{"formula": "ThNiAsN", "sg": "P4/nmm", "xc": "r2SCAN+rVV10", "photon-energy span of the optically clear window above the lowest-lying plasmon mode [eV]": 0.00, "bandwidth of hyperbolic dispersion [eV]": 0.62, "chroma": 5, "L* value": 65, "CIE a*": 5, "b* color value (+ yellow, − blue)": -1}
{"formula": "cubic KCaF3", "xc": "PBEsol", "VRH shear modulus G [GPa]": 26.74, "Hill Young's modulus EH [GPa]": 68.73, "C11 [GPa]": 121.2, "C12 [GPa]": 19.34, "C44 [GPa]": 16.85}
{"formula": "anatase-type ZrO2", "sg": "I41/amd", "xc": "PBE", "density ρ [g/cm3]": 4.68, "E_hull (compound itself excluded from the hull) [meV per atom]": 7, "E_coh [eV/atom]": 7.56, "expt.": "ZrO2 (monoclinic, P21/c): density 5.7 g/cm³; ZrO2 (phase not stated): cohesive energy 7.573 eV per atom (heats of formation)"}
{"formula": "CsCl-type TiTc", "xc": "r2SCAN with the coupling to phonons", "r2SCAN Sommerfeld coefficient [mJ/(mol K²)]": 5.31}
{"formula": "SnTaS2", "sg": "R-3m", "xc": "vdW-DF-cx", "volume [A^3/atom]": 20, "expt.": "SnTaS2 (P63/mmc): volume 20.49 Å³/atom (diffraction)"}
{"formula": "pyrophanite (MnTiO3)", "case": "transition: Néel", "xc": "PBE force theorem, Monte Carlo", "T_N (magnetic force theorem) [K]": 118, "expt.": "Néel temperature 61.5 K (ilmenite, single crystal, impure Bridgman crystal, from Brillouin fit to resonance data, antiferromagnetic resonance)"}
{"formula": "rock-salt PbSe", "sg": "Fm-3m", "case": "at 6 GPa", "xc": "PBEsol", "remark": "doubtful", "average Grüneisen parameter at 300 K": 1.487, "expt.": "PbSe (NaCl type, Fm-3m) at ambient pressure: Grüneisen parameter 1.65"}
{"formula": "InGaAlN3", "sg": "P3m1", "case": "P = 6 GPa", "xc": "HSE06@PBE", "calculated Eg (direct) [eV]": 2.018}